{"compound": "HgNi3SbO8", "space_group": "R-3m", "system": "double counting: following, kelvin: 600", "method": "PBEsol+DMFT at 600 K, paramagnetic", "PM-phase electronic gap within DMFT [eV]": 0.0, "correlation-induced mass enhancement calculated with DMFT": 3.8, "Sommerfeld constant per formula unit calculated within DMFT [mJ/(mol K²)]": 57.8, "largest dynamically screened local magnetic moment along a single axis in the paramagnetic phase (DMFT) [μ_B]": 1.0, "largest single-axis instantaneous local moment from dynamical mean-field theory [μ_B]": 1.40}
{"compound": "Ca2CrO4", "space_group": "Cmce", "system": "double counting: following, kelvin: 600", "method": "PBEsol+DMFT at 600 K, paramagnetic", "PM-phase electronic gap within DMFT [eV]": 0.0, "correlation-induced mass enhancement calculated with DMFT": 3.7, "Sommerfeld constant per formula unit calculated within DMFT [mJ/(mol K²)]": 38.8, "largest dynamically screened local magnetic moment along a single axis in the paramagnetic phase (DMFT) [μ_B]": 1.8, "largest single-axis instantaneous local moment from dynamical mean-field theory [μ_B]": 2.30}
{"compound": "LaAcNiGaO6", "space_group": "Cm", "system": "double counting: following, kelvin: 600", "method": "PBEsol+DMFT at 600 K, paramagnetic", "PM-phase electronic gap within DMFT [eV]": 0.0, "correlation-induced mass enhancement calculated with DMFT": 4.7, "Sommerfeld constant per formula unit calculated within DMFT [mJ/(mol K²)]": 53.6, "largest dynamically screened local magnetic moment along a single axis in the paramagnetic phase (DMFT) [μ_B]": 0.9, "largest single-axis instantaneous local moment from dynamical mean-field theory [μ_B]": 1.37}
{"compound": "KLa2NiO5", "space_group": "P21/c", "system": "double counting: following, kelvin: 600", "method": "PBEsol+DMFT at 600 K, paramagnetic", "PM-phase electronic gap within DMFT [eV]": 1.6, "largest dynamically screened local magnetic moment along a single axis in the paramagnetic phase (DMFT) [μ_B]": 1.1, "largest single-axis instantaneous local moment from dynamical mean-field theory [μ_B]": 1.36}
{"compound": "Ba2MnAs2", "space_group": "Ibam", "system": "double counting: following, kelvin: 600", "method": "PBEsol+DMFT at 600 K, paramagnetic", "PM-phase electronic gap within DMFT [eV]": 0.7, "largest dynamically screened local magnetic moment along a single axis in the paramagnetic phase (DMFT) [μ_B]": 4.7, "largest single-axis instantaneous local moment from dynamical mean-field theory [μ_B]": 4.70}
{"compound": "CrSbO4", "space_group": "I41md", "system": "double counting: following, kelvin: 600", "method": "PBEsol+DMFT at 600 K, paramagnetic", "PM-phase electronic gap within DMFT [eV]": 1.9, "largest dynamically screened local magnetic moment along a single axis in the paramagnetic phase (DMFT) [μ_B]": 2.9, "largest single-axis instantaneous local moment from dynamical mean-field theory [μ_B]": 3.08}
{"compound": "Cr2O3", "space_group": "R-3c", "system": "double counting: following, kelvin: 600", "method": "PBEsol+DMFT at 600 K, paramagnetic", "PM-phase electronic gap within DMFT [eV]": 2.3, "largest dynamically screened local magnetic moment along a single axis in the paramagnetic phase (DMFT) [μ_B]": 2.9, "largest single-axis instantaneous local moment from dynamical mean-field theory [μ_B]": 3.05, "experiment": "Cr2O3 (R-3c): band gap 3.3 eV (crystalline)"}
{"compound": "NiTc2O6", "space_group": "P42/mnm", "system": "double counting: following, kelvin: 600", "method": "PBEsol+DMFT at 600 K, paramagnetic", "PM-phase electronic gap within DMFT [eV]": 0.0, "largest dynamically screened local magnetic moment along a single axis in the paramagnetic phase (DMFT) [μ_B]": 1.6, "largest single-axis instantaneous local moment from dynamical mean-field theory [μ_B]": 2.10}
{"compound": "clinopyroxene SrMnGe2O6", "system": "double counting: following, kelvin: 600", "method": "PBEsol+DMFT at 600 K, paramagnetic", "PM-phase electronic gap within DMFT [eV]": 2.8, "largest dynamically screened local magnetic moment along a single axis in the paramagnetic phase (DMFT) [μ_B]": 4.8, "largest single-axis instantaneous local moment from dynamical mean-field theory [μ_B]": 4.86, "experiment": "SrMnGe2O6 (C2/c): band gap 3.39 eV (powder, diffuse reflectance)"}
{"compound": "NaNiO2", "space_group": "P21/c", "system": "double counting: following, kelvin: 600", "method": "PBEsol+DMFT at 600 K, paramagnetic", "PM-phase electronic gap within DMFT [eV]": 0.0, "largest dynamically screened local magnetic moment along a single axis in the paramagnetic phase (DMFT) [μ_B]": 1.0, "largest single-axis instantaneous local moment from dynamical mean-field theory [μ_B]": 1.38}
{"compound": "TiV2I6", "space_group": "P-3m1", "system": "double counting: following, kelvin: 600", "method": "PBEsol+DMFT at 600 K, paramagnetic", "PM-phase electronic gap within DMFT [eV]": 1.0, "largest dynamically screened local magnetic moment along a single axis in the paramagnetic phase (DMFT) [μ_B]": 3.0, "largest single-axis instantaneous local moment from dynamical mean-field theory [μ_B]": 3.12}
{"compound": "Ni2MnO3", "space_group": "P-3m1", "system": "double counting: following, kelvin: 600", "method": "PBEsol+DMFT at 600 K, paramagnetic", "PM-phase electronic gap within DMFT [eV]": 3.8, "largest dynamically screened local magnetic moment along a single axis in the paramagnetic phase (DMFT) [μ_B]": 4.8, "largest single-axis instantaneous local moment from dynamical mean-field theory [μ_B]": 4.83}
{"compound": "MgMnCl4", "space_group": "P2/m", "system": "double counting: following, kelvin: 600", "method": "PBEsol+DMFT at 600 K, paramagnetic", "PM-phase electronic gap within DMFT [eV]": 5.0, "largest dynamically screened local magnetic moment along a single axis in the paramagnetic phase (DMFT) [μ_B]": 4.9, "largest single-axis instantaneous local moment from dynamical mean-field theory [μ_B]": 4.88}
{"compound": "Y2CrO4", "space_group": "I4/mmm", "system": "double counting: following, kelvin: 600", "method": "PBEsol+DMFT at 600 K, paramagnetic", "PM-phase electronic gap within DMFT [eV]": 2.6, "largest dynamically screened local magnetic moment along a single axis in the paramagnetic phase (DMFT) [μ_B]": 3.8, "largest single-axis instantaneous local moment from dynamical mean-field theory [μ_B]": 3.87}
{"compound": "Ba2MnNbO6", "space_group": "I4/mmm", "system": "double counting: following, kelvin: 600", "method": "PBEsol+DMFT at 600 K, paramagnetic", "PM-phase electronic gap within DMFT [eV]": 1.8, "largest dynamically screened local magnetic moment along a single axis in the paramagnetic phase (DMFT) [μ_B]": 3.9, "largest single-axis instantaneous local moment from dynamical mean-field theory [μ_B]": 3.97}
{"compound": "CrThS3", "space_group": "Pnma", "system": "double counting: following, kelvin: 600", "method": "PBEsol+DMFT at 600 K, paramagnetic", "PM-phase electronic gap within DMFT [eV]": 0.6, "largest dynamically screened local magnetic moment along a single axis in the paramagnetic phase (DMFT) [μ_B]": 3.8, "largest single-axis instantaneous local moment from dynamical mean-field theory [μ_B]": 3.97}
{"compound": "La2YMn3O9", "space_group": "Pnma", "system": "double counting: following, kelvin: 600", "method": "PBEsol+DMFT at 600 K, paramagnetic", "PM-phase electronic gap within DMFT [eV]": 1.0, "largest dynamically screened local magnetic moment along a single axis in the paramagnetic phase (DMFT) [μ_B]": 3.9, "largest single-axis instantaneous local moment from dynamical mean-field theory [μ_B]": 3.98}
{"compound": "LiMnRuBr6", "space_group": "P312", "system": "double counting: following, kelvin: 600", "method": "PBEsol+DMFT at 600 K, paramagnetic", "PM-phase electronic gap within DMFT [eV]": 0.4, "largest dynamically screened local magnetic moment along a single axis in the paramagnetic phase (DMFT) [μ_B]": 4.8}
{"compound": "LaFeO4", "space_group": "I41/amd", "system": "double counting: following, kelvin: 600", "method": "PBEsol+DMFT at 600 K, paramagnetic", "PM-phase electronic gap within DMFT [eV]": 0.5, "largest dynamically screened local magnetic moment along a single axis in the paramagnetic phase (DMFT) [μ_B]": 2.7, "largest single-axis instantaneous local moment from dynamical mean-field theory [μ_B]": 3.01}
{"compound": "rhombohedral CrCl3", "system": "double counting: following, kelvin: 600", "method": "PBEsol+DMFT at 600 K, paramagnetic", "PM-phase electronic gap within DMFT [eV]": 2.2, "largest dynamically screened local magnetic moment along a single axis in the paramagnetic phase (DMFT) [μ_B]": 3.0, "largest single-axis instantaneous local moment from dynamical mean-field theory [μ_B]": 3.21, "experiment": "CrCl3 (R-3): optical gap 1.76 eV (single crystal, low-temperature absorbance)"}
{"compound": "CoO", "space_group": "Pm-3n", "system": "double counting: following, kelvin: 600", "method": "PBEsol+DMFT at 600 K, paramagnetic", "PM-phase electronic gap within DMFT [eV]": 2.7, "largest dynamically screened local magnetic moment along a single axis in the paramagnetic phase (DMFT) [μ_B]": 2.9, "largest single-axis instantaneous local moment from dynamical mean-field theory [μ_B]": 2.90}
{"compound": "NiMnSe2", "space_group": "P-3m1", "system": "double counting: following, kelvin: 600", "method": "PBEsol+DMFT at 600 K, paramagnetic", "PM-phase electronic gap within DMFT [eV]": 0.0, "largest dynamically screened local magnetic moment along a single axis in the paramagnetic phase (DMFT) [μ_B]": 4.5, "largest single-axis instantaneous local moment from dynamical mean-field theory [μ_B]": 4.58}
{"compound": "MgMnS2", "space_group": "R-3m", "system": "double counting: following, kelvin: 600", "method": "PBEsol+DMFT at 600 K, paramagnetic", "PM-phase electronic gap within DMFT [eV]": 3.0, "largest dynamically screened local magnetic moment along a single axis in the paramagnetic phase (DMFT) [μ_B]": 4.8, "largest single-axis instantaneous local moment from dynamical mean-field theory [μ_B]": 4.82}
{"compound": "BeMnO2", "space_group": "Pna21", "system": "double counting: following, kelvin: 600", "method": "PBEsol+DMFT at 600 K, paramagnetic", "PM-phase electronic gap within DMFT [eV]": 4.3, "largest dynamically screened local magnetic moment along a single axis in the paramagnetic phase (DMFT) [μ_B]": 4.8, "largest single-axis instantaneous local moment from dynamical mean-field theory [μ_B]": 4.83}